Compound & Space group & System & experiment & Theory & Remark & Result \\
\hline
CaNiPt$_2$ & R-3m, No. 166 & - & - & r²SCAN & metallic, and in good metals electrons carry most of the heat & bulk-to-shear modulus ratio 2.18; longitudinal speed of sound 4.48 km s⁻¹; S-wave velocity V$_S$ 2.39 km s⁻¹; average acoustic velocity 2.67 km s⁻¹; Θ$_D$ 309 K; minimum lattice contribution to the thermal conductivity 0.78 W/mK \\
amorphous Te$_{0.68}$Ge$_{0.25}$As$_{0.07}$ & - & - & - & r²SCAN+rVV10 & a learned potential made the glass & ρ 5.346 g/cm³; Young's modulus E 19.724 GPa; ⟨CN⟩ 2.630; avg. bond length 2.666 Å; per-atom formation energy 0.071 eV/atom \\
BaAu$_3$Cu$_2$ & P6/mmm, No. 191 & - & - & r²SCAN & - & elastic tensor component C$_{33}$ 152.7 GPa; elastic tensor component C$_{44}$ 34.41 GPa; VRH Poisson's ratio 0.385; isotropic aggregate V$_P$ 3.174 km s⁻¹; polycrystalline transverse sound velocity 1.372 km s⁻¹; θ$_D$ from elastic constants 170.1 K \\
delafossite ScCuO2 & R-3m & -1.6% uniaxial strain along [1-100] & - & r²SCAN+D3(BJ)-ATM & - & low-frequency dielectric constant 12 \\
Ta$_5$NbW$_4$ & P4/mmm, No. 123 & - & - & r²SCAN & - & compression modulus 238 GPa \\
Hf$_2$Rh$_2$Ag & P4/mbm, No. 127 & - & - & r²SCAN & - & unscreened Drude plasma energy 3.73 eV; lowest principal unscreened plasma frequency 3.18 eV; position of the lowest plasmon resonance 12.20 eV; solar-weighted absorptance of an optically thick sample 44 %; luminous transmittance of a 10 nm thick film 30 %; width of the hyperbolic region 0.00 eV \\
C$_2$H$_{10}$Cr$_2$N$_2$O$_7$ & C2/c, No. 15 & - & - & r²SCAN+U+rVV10 & - & distance to the convex hull 317 meV per atom; mass density 2.27 g/cm³ \\
LaScGe & I4/mmm, No. 139 & - & - & r²SCAN & - & specific surface energy of the easiest face in its most favourable termination 0.63 J/m^2; electron work function for the energetically most favorable surface orientation and termination 2.28 eV \\
AgAuTeSe$_3$ & P2$_1$/m, No. 11 & Br incorporated on the Se sublattice, site 4f at 0.06 0.01 0.29, in the growth that favours it most & - & r²SCAN+rVV10 with HSE06 band edges & further charges may be stable & defect formation energy at the valence band maximum (q = +1) 1.32 eV; defect formation energy at the valence band maximum (q = 0) 1.52 eV \\
high quartz (SiO$_2$) & - & +2.4% uniaxial strain along [0001] & unstrained SiO2 (phase not stated): band gap 9.0 eV (indirect) & HSE06 & - & computed bandgap 7.4 eV \\
SrCa$_4$Pd$_5$ & P4/mmm, No. 123 & - & - & r²SCAN & - & interband part of Im ε(ω) at a photon energy of 0.5 eV 28; interband part of Im ε(ω) at a photon energy of 0.75 eV 40; interband part of Im ε(ω) at a photon energy of 1 eV 55; interband part of Im ε(ω) at a photon energy of 1.25 eV 34; interband part of Im ε(ω) at a photon energy of 1.5 eV 20; interband part of Im ε(ω) at a photon energy of 2 eV 8.3 \\
Y4PdSn8 & Pmm2 & - & - & r²SCAN & - & number of electrons in occupied 5p states per Sn atom 2.7; band center ε_5p − E$_F$ of occupied Sn states -2.73 eV \\
Al2Se3 & Imm2 & at 300 K & - & r²SCAN+rVV10 & - & intragranular κ$_{lat}$ along the a axis (grain size 100 nm) 10 W/mK; b-axis lattice thermal conductivity of a single 100 nm grain 4.4 W/mK; intragrain lattice thermal conductivity along c for a grain size of 100 nm 4.1 W/mK \\
ErGa3 on Ge(001) & - & - & - & r²SCAN with HSE06 band edges & this method failed its lab check; 4f levels left out & E$_c$ − E$_F$ at the interface 0.26 eV; E$_F$ − E$_v$ at the interface 0.40 eV \\
Pb$_2$Se$_5$ & P1, No. 1 & - & - & r²SCAN+SOC & The undoped crystal's own electrons and holes change the coefficient by 10 μV/K or more up to 10¹⁸ per cm³ at 300 K, up to 10¹⁹ at 600 K and up to 10²⁰ at 900 K, and the second set's often at heavier doping and lower temperature too. Those values, of which some even have their sign reversed, hang on the gap, and on giving electrons and holes the same relaxation time. r2SCAN usually makes a gap too narrow. HSE06 gives these bands a gap of 0.59 eV & Seebeck coefficient α without doping (third most conductive axis, T = 300 K) -9 uV/K; Seebeck coefficient α without doping (third most conductive axis, T = 600 K) 188 uV/K; Seebeck coefficient α without doping (third most conductive axis, T = 900 K) 135 uV/K \\
tetragonal CdSnP$_2$(110) deposited on tetragonal AlInAs$_2$(100) [zincblende (110)] & - & - & - & r²SCAN+rVV10 & not checked against measurements & valence band offset of the film with respect to the substrate -0.17 eV; conduction band offset of the film with respect to the substrate -0.47 eV \\
Cu(111) contact to monolayer ZrS$_2$ & - & - & - & r²SCAN+rVV10 & - & W$_{ad}$ (unrelaxed) 1.13 J/m^2; interlayer distance 2.18 Å; work function Φ of the contact 4.91 eV; sheet-induced vacuum level shift 0.297 eV \\
Mn$_2$GeTaSe$_6$ & Pnma, No. 62 & - & - & r²SCAN+rVV10 & - & computed bandgap 0.0 eV \\
Pt$_6$AuGa & P4/mmm, No. 123 & neutral vacancy on the Ga sublattice, 32-atom cell & - & r²SCAN & - & density of states within about 0.4 eV of the Fermi energy 0.850 states/eV per atom \\
Ta$_4$BSe$_5$ & C2/m, No. 12 & - & - & r²SCAN & - & volume-normalised absorption cross-section of a small spherical particle in water over 400–700 nm 14 μm²/μm³; volume-normalised absorption cross-section of a small spherical particle in water over 700–1350 nm 3.8 μm²/μm³ \\
cubic TbNiSb(100) deposited on cubic ScN(100) & - & - & - & r²SCAN+rVV10 with HSE06 band edges & 4f levels left out & valence band offset of the film with respect to the substrate 0.59 eV; conduction band offset of the film with respect to the substrate 0.12 eV \\
Ba$_3$In$_2$Ge$_3$ & Cmcm, No. 63 & - & - & r²SCAN & - & In-site V$_{zz}$ 3.98 ×10²¹ V/m²; asymmetry parameter η of the In EFG tensor 0.32; magnitude of e²qQ/h at the In site 74.3 MHz; maximum indium nuclear quadrupole resonance (NQR) frequency 12.3 MHz \\
La$_5$S$_7$ & C2/m, No. 12 & - & La5S7 (phase not stated): density 4.87 g/cm³ (x-ray) & r²SCAN & - & mass density 4.69 g/cm³; formation energy with respect to competing phases 25 meV per atom; cohesive energy E$_c$ 5.84 eV/atom; D(E$_F$) 0.15 per eV per atom \\
Bi$_3$InO$_7$ & C222$_1$, No. 20 & - & - & r²SCAN+SOC & The undoped crystal's own electrons and holes change the coefficient by 10 μV/K or more up to 10¹⁹ per cm³ at 300 K, up to 10²⁰ at 600 K and up to 10²¹ at 900 K, and the second set's often at heavier doping and lower temperature too. Those values, of which some even have their sign reversed, hang on the gap, and on giving electrons and holes the same relaxation time. r2SCAN usually makes a gap too narrow. HSE06 gives these bands a gap of 0.39 eV & intrinsic carrier conc. (T = 300 K) 3.5e+18 cm⁻³; intrinsic carrier conc. (T = 600 K) 9.9e+19 cm⁻³; intrinsic carrier conc. (T = 900 K) 3.5e+20 cm⁻³ \\
CuAuAl & Ama2, No. 40 & - & - & r²SCAN & - & interband part of Im ε(ω) at a photon energy of 3 eV 15; interband part of Im ε(ω) at a photon energy of 5 eV 5.1 \\
Re(0001)–C49-structured TiSi$_2$(001) interface & - & - & - & r²SCAN+rVV10 & this method failed its lab check & interfacial cleavage energy 4.00 J/m^2; W$_{adh}$ (upper limit 2 × metal surface energy) 4.00 J/m^2; θ$_c$ 76 degrees \\
YbCrMnP$_2$ & I-4m2, No. 119 & - & - & r²SCAN & - & Cr-site V$_{zz}$ 2.22 ×10²¹ V/m²; asymmetry parameter η of the Cr EFG tensor 0.00; magnitude of e²qQ/h at the Cr site 8.04 MHz; maximum chromium nuclear quadrupole resonance (NQR) frequency 4.02 MHz; Mn-site V$_{zz}$ 3.31 ×10²¹ V/m²; asymmetry parameter η of the Mn EFG tensor 0.00 \\
pyrochlore In$_2$Si$_2$O$_7$ & - & - & In2Si2O7 (C2/m): highest zone-centre phonon 1175 cm⁻¹ (infrared spectroscopy) & r²SCAN & without LO-TO splitting & highest Γ-point phonon frequency 844 cm^-1 \\
CaNi$_2$GeN & Cmcm, No. 63 & - & - & r²SCAN & - & average QTAIM atomic volume of Ca 11.9 Å³; average QTAIM atomic volume of Ni 12.9 Å³; average QTAIM atomic volume of Ge 17.1 Å³; average QTAIM atomic volume of N 13.1 Å³ \\
orthorhombic YAlO$_3$(110)/rhombohedral Ga$_2$O$_3$(10-11) junction, fit 3 & - & - & - & r²SCAN+rVV10 & - & work of separation (WoS) 2.51 J/m^2; shortest interatomic distance across the interface 1.91 Å; interface dipole barrier -1.27 eV \\
Y$_4$MgPd$_5$ & P4/mmm, No. 123 & - & - & r²SCAN & - & ε′(633 nm) -5.9; imaginary part of the dielectric constant at a wavelength of 633 nm 8.3 \\
KRhO$_2$ & P6$_3$/mmc, No. 194 & - & - & r²SCAN shifted to the HSE06 gap & - & RI at 589 nm (polarization ⊥ c) 2.52; refractive index n$_c$ at 589 nm 2.11 \\